Simulation summary

## α-AgGaO2 (R-3m)
DFT (r2SCAN) results
bandgap pressure coefficient α_P: 17.9 meV/GPa
theoretical volumetric deformation potential of the energy gap: -2.80 eV
theoretical a_V (lowest direct gap): -4.41 eV
bulk modulus: 157 GPa
expt.: bulk modulus 169 GPa (3-layer polytype, powder, synchrotron XRD to 9.7 GPa)

## Rb2B4O7 (P-1)
DFT (r2SCAN) results
bandgap pressure coefficient α_P: 116 meV/GPa
theoretical volumetric deformation potential of the energy gap: -5.57 eV
theoretical a_V (lowest direct gap): -5.62 eV
bulk modulus: 47.8 GPa

## CaMnSnO4 (Imma)
r2SCAN+U results
bandgap pressure coefficient α_P: -1.9 meV/GPa
theoretical volumetric deformation potential of the energy gap: 0.25 eV
theoretical a_V (lowest direct gap): 0.25 eV
logarithmic volume derivative of the magnetic moment: 0.07
bulk modulus: 129 GPa

## ZnGeSe2 (R3m)
r2SCAN+rVV10 results
bandgap pressure coefficient α_P: -35.1 meV/GPa
theoretical volumetric deformation potential of the energy gap: 1.69 eV
theoretical a_V (lowest direct gap): 0.73 eV
bulk modulus: 48.2 GPa

## CdIn2S4 (Fd-3m)
DFT (r2SCAN) results
bandgap pressure coefficient α_P: 83.4 meV/GPa
theoretical volumetric deformation potential of the energy gap: -6.14 eV
theoretical a_V (lowest direct gap): -6.73 eV
bulk modulus: 73.5 GPa
expt.: pressure slope of the gap 71 meV/GPa (spinel, 298 K, indirect gap, optical absorption), bulk modulus 78 GPa (powder, high-pressure X-ray diffraction)

## Mg8ZnN6 (P6_3/mcm)
DFT (r2SCAN) results
bandgap pressure coefficient α_P: 38.3 meV/GPa
theoretical volumetric deformation potential of the energy gap: -4.61 eV
theoretical a_V (lowest direct gap): -4.61 eV
bulk modulus: 120 GPa

## Sr2MgSb2 (Cmc2_1)
r2SCAN+rVV10 results
bandgap pressure coefficient α_P: -109 meV/GPa
theoretical volumetric deformation potential of the energy gap: 3.58 eV
theoretical a_V (lowest direct gap): 3.24 eV
bulk modulus: 32.8 GPa

## Y5W2O12 (C2/m)
r2SCAN+U results
bandgap pressure coefficient α_P: -3.5 meV/GPa
theoretical volumetric deformation potential of the energy gap: 0.60 eV
theoretical a_V (lowest direct gap): 0.22 eV
logarithmic volume derivative of the magnetic moment: 0.08
bulk modulus: 173 GPa